crystal; symmetry; case; method; remark; orientation-averaged linear thermal expansion coefficient αL(300 K) [ppm/°C]; Grüneisen parameter at room temperature; isobaric heat capacity at room temperature [J/(mol K)]; entropy at 298.15 K [J/(mol K)]; observed
LiF; No. 225; -; PET-OMAD-S (machine-learned potential); -; 32.94; 1.858; 42.96; 36.16; linear thermal expansion coefficient 34.4 10⁻⁶/K (cubic), Grüneisen parameter 1.59, heat capacity 40.2 J/(mol K) (300 K), standard entropy 35.9 J/(mol K) (cubic, 298 K)
rock-salt CsBr; Fm-3m; -; PET-OMAD-S (machine-learned potential); -; 38.89; 1.581; 52.28; 117.86; "CsBr (Pm-3m): linear thermal expansion coefficient 46.6 10⁻⁶/K (300 K), heat capacity 52.9 J/(mol K) (298 K), standard entropy 113.1 J/(mol K) (298 K); CsBr (phase not stated): Grüneisen parameter 1.93 (at normal volume (V/V0 = 1))"
rock-salt SrO; Fm-3m; at 6 GPa; PET-OMAD-S (machine-learned potential); -; 8.035; 1.246; 44.82; 52.76; "SrO (Fm-3m) at ambient pressure: heat capacity 45 J/(mol K) (298.15 K, evaluated compilation), standard entropy 56 J/(mol K); SrO (NaCl structure, Fm-3m) at ambient pressure: Grüneisen parameter 1.68 (thermodynamic); SrO (cubic, Fm-3m) at ambient pressure: linear thermal expansion coefficient 13.95 10⁻⁶/K (298 to 1473 K)"
rock-salt LiH; -; -; PET-OMAD-S (machine-learned potential); doubtful; 11.07; 0.445; 27.58; 18.636; linear thermal expansion coefficient 36.5 10⁻⁶/K (300 K, quoted in Table 2), heat capacity 27.87 J/(mol K) (298 K), standard entropy 20.01 J/(mol K) (298 K)
face-centered cubic Ag; -; -; DFT-PBE; -; 21.02; 2.511; 25.74; 44.26; linear thermal expansion coefficient 18.9 10⁻⁶/K (fcc), Grüneisen parameter 2.4 (fcc, 298 K, from expansion, compressibility and heat capacity), heat capacity 25.4 J/(mol K) (298.15 K, evaluated compilation), standard entropy 42.6 J/(mol K) (298.15 K, evaluated compilation)
KF; No. 225; -; PET-OMAD-S (machine-learned potential); -; 38.21; 1.715; 50.18; 68.26; linear thermal expansion coefficient 30 10⁻⁶/K, Grüneisen parameter 1.45 (298 K, thermal expansion), heat capacity 48.97 J/(mol K) (B1, 298 K), standard entropy 67 J/(mol K) (cubic)
cubic BP; -; -; DFT-PBEsol; -; 2.888; 0.697; 29.38; 19.808; linear thermal expansion coefficient 3.6 10⁻⁶/K (300 K), heat capacity 29.6 J/(mol K) (cubic), standard entropy 26.8 J/(mol K) (zincblende, 298.15 K)
AlB2-type HfB2; P6/mmm; -; PET-OMAD-S (machine-learned potential); -; 4.864; 1.148; 50.58; 45.66; linear thermal expansion coefficient 5.3 10⁻⁶/K (ceramic, mean up to the given temperature), heat capacity 11.89 cal/(mol K) (293 K), standard entropy 10.2 cal/(mol K) (298 K)
cubic GaP; -; -; PET-OMAD-S (machine-learned potential); -; 4.869; 0.633; 44.02; 54.12; linear thermal expansion coefficient 5.3 10⁻⁶/K (cubic), Grüneisen parameter 0.76 (high-temperature value, thermal expansion), heat capacity 43.8 J/(mol K) (cubic), standard entropy 12.5 cal/(mol K) (298 K)
rock-salt ScSe; No. 225; -; DFT-PBE; -; 16.61; 2.102; 49.92; 72.84; -
Cu3Au-type Cu3Pt; -; -; DFT-PBEsol; -; 11.34; 2.099; 97.64; 135.04; -
Hf2CN; No. 123; -; PET-OMAD-S (machine-learned potential); -; 6.434; 1.760; 77.56; 83.28; -
B1 CaTe; -; -; DFT-PBE; -; 16.56; 1.515; 49.48; 82.92; standard entropy 80.8 J/(mol K) (B1, 298.15 K)
Au; Fm-3m; -; PET-OMAD-S (machine-learned potential); -; 16.79; 3.369; 25.78; 48.51; linear thermal expansion coefficient 14.2 10⁻⁶/K (fcc, 293 K), Grüneisen parameter 3.03 (fcc, 298 K, from expansion, compressibility and heat capacity), heat capacity 25.4 J/(mol K) (298.15 K, evaluated compilation), standard entropy 47.4 J/(mol K) (fcc, 298 K)
VW3; No. 225; -; DFT-PBEsol; -; 4.675; 1.603; 94.40; 118.92; -
L12 PdAu3; Pm-3m; -; DFT-PBEsol; -; 12.75; 2.778; 101.40; 174.00; -
fluorite-type NbH2; Fm-3m; -; DFT-PBE; -; 4.920; 1.288; 29.814; 34.74; -
zinc-blende InSb; No. 216; -; DFT-PBEsol; -; 5.177; 0.575; 48.50; 88.78; linear thermal expansion coefficient 4.7 10⁻⁶/K (sphalerite, 300 K), Grüneisen parameter 0.5 (298 K), heat capacity 49.2 J/(mol K) (zincblende, 300 K), standard entropy 86.2 J/(mol K) (zincblende, 298 K)
Al5BN6; No. 157; -; DFT-PBEsol; -; 2.967; 0.787; 174.5; 114.55; -
K8Se3S; No. 221; -; PET-OMAD-S (machine-learned potential); -; 31.98; 1.513; 305.2; 523.3; -
TaNb3P4; No. 5; -; PET-OMAD-S (machine-learned potential); -; 6.609; 1.552; 174.72; 187.28; -
rock-salt RbI; Fm-3m; -; DFT-PBE; -; 45.72; 1.649; 52.96; 121.68; linear thermal expansion coefficient 38.8 10⁻⁶/K (NaCl structure, 300 K, X-ray), Grüneisen parameter 1.51 (NaCl structure, 298 K, thermal expansion data), heat capacity 53.2 J/(mol K) (298.15 K, evaluated compilation), standard entropy 118 J/(mol K) (cubic, 298 K)
Cd4TeS3; No. 215; -; PET-OMAD-S (machine-learned potential); -; 4.574; 0.507; 188.56; 313.04; -
zinc-blende BeS; No. 216; -; DFT-PBEsol; -; 5.790; 0.800; 36.14; 30.12; heat capacity 34 J/(mol K) (298 K), standard entropy 34 J/(mol K) (298 K)
Ba3SrTe4; No. 221; -; PET-OMAD-S (machine-learned potential); -; 18.06; 1.718; 202.32; 400.24; -
B2 CoAl; -; at p = 3 GPa; PET-OMAD-S (machine-learned potential); -; 9.073; 1.647; 43.08; 40.78; CoAl (cubic, Pm-3m) at ambient pressure: standard entropy 54.4 J/(mol K) (298 K)
rock-salt TaC; -; at p = 7.5 GPa; PET-OMAD-S (machine-learned potential); -; 5.934; 2.134; 36.54; 45.56; TaC (Fm-3m) at ambient pressure: linear thermal expansion coefficient 6.3 10⁻⁶/K (mean), heat capacity 36.8 J/(mol K) (298.15 K), standard entropy 10.1 cal/(mol K) (S(298.15 K) - S(0 K))
NaCl-type SnSb; -; -; DFT-PBE; -; 20.16; 2.250; 51.92; 99.76; SnSb (phase not stated): linear thermal expansion coefficient 15.8 10⁻⁶/K (298 K)
Ga4SbAs3; No. 215; -; DFT-PBEsol; -; 6.392; 0.759; 188.24; 277.12; -
KH; No. 225; -; DFT (LDA); doubtful; 27.53; 1.010; 37.16; 47.52; linear thermal expansion coefficient 36 10⁻⁶/K (295 K, quoted from Handbook of Physical Quantities), heat capacity 37.9 J/(mol K) (298 K)
B1 HfC; -; -; DFT-PBEsol; -; 5.272; 1.578; 37.92; 39.16; linear thermal expansion coefficient 6.59 10⁻⁶/K (polycrystal, 298 to 885 K, interferometric dilatometry), heat capacity 37.4 J/(mol K) (B1), standard entropy 41.173 J/(mol K) (298 K)
luzonite-type AlGa3As4; -; -; PET-OMAD-S (machine-learned potential); -; 5.665; 0.651; 185.04; 259.20; -